r2SCAN+rVV10 gives AlPSe4 (C2/c, No. 15) an elastic modulus c44 of 3.6 GPa, an elastic modulus c55 of 3.2 GPa, an elastic modulus c66 of 5.2 GPa, an elastic modulus c15 of 3.5 GPa, an elastic modulus c25 of -1.2 GPa and an elastic modulus c35 of -2.0 GPa.
vdW-DF-cx predicts that ICl3 (P-1) (remark: doubtful: it includes the strain energy of another functional's geometry) has a formation energy of -0.45 eV/atom. Experimentally, it has a formation enthalpy of -0.232 eV/atom (298 K).
r²SCAN gives double perovskite Ba2MgWO6 (Fm-3m) (at 300 K) a frequency ω at which the normalized cumulative κL reaches 50% of 73 cm-1 and a frequency ω at which the normalized cumulative κL reaches 90% of 288 cm-1.
r²SCAN gives TiV6Al2 (C2/m) a modulus of rigidity of 70.9 GPa, a Young's modulus of 179 GPa, a Poisson coefficient of 0.27, a mass per unit volume of 5.17 g/cc, a bulk modulus of 127 GPa and a universal anisotropy of 0.75.
PBEsol predicts that Mn2Sr2OSe2F2 (I4/mmm, No. 139) has a softest optical mode frequency at q = 0 (negative if unstable) of 50.96 cm-1.
r2SCAN+D3(BJ)-ATM predicts that cubic perovskite potassium niobate has a V/N of 12.7 Å3/atom. When KNbO3 (P4mm) is measured, the volume is 12.98 Å³/atom (diffraction).
PBEsol predicts that Pd2SrSi2 (I4/mmm, No. 139) has an electronic density of states near the Fermi level (within about 0.2 eV) of 0.571 states/eV per atom.
r²SCAN predicts that PtNiMo3N (P213, No. 198) has a magnitude of the Ni quadrupole coupling constant of 4.08 MHz, a highest zero-field quadrupole resonance frequency of the Ni nuclei of 2.04 MHz, an EFG tensor eigenvalue Vzz for N of 0.33 ×10²¹ V/m², a N quadrupolar asymmetry parameter ηQ of 0.00, a magnitude of the N quadrupole coupling constant of 0.164 MHz and a highest zero-field quadrupole resonance frequency of the N nuclei of 0.123 MHz.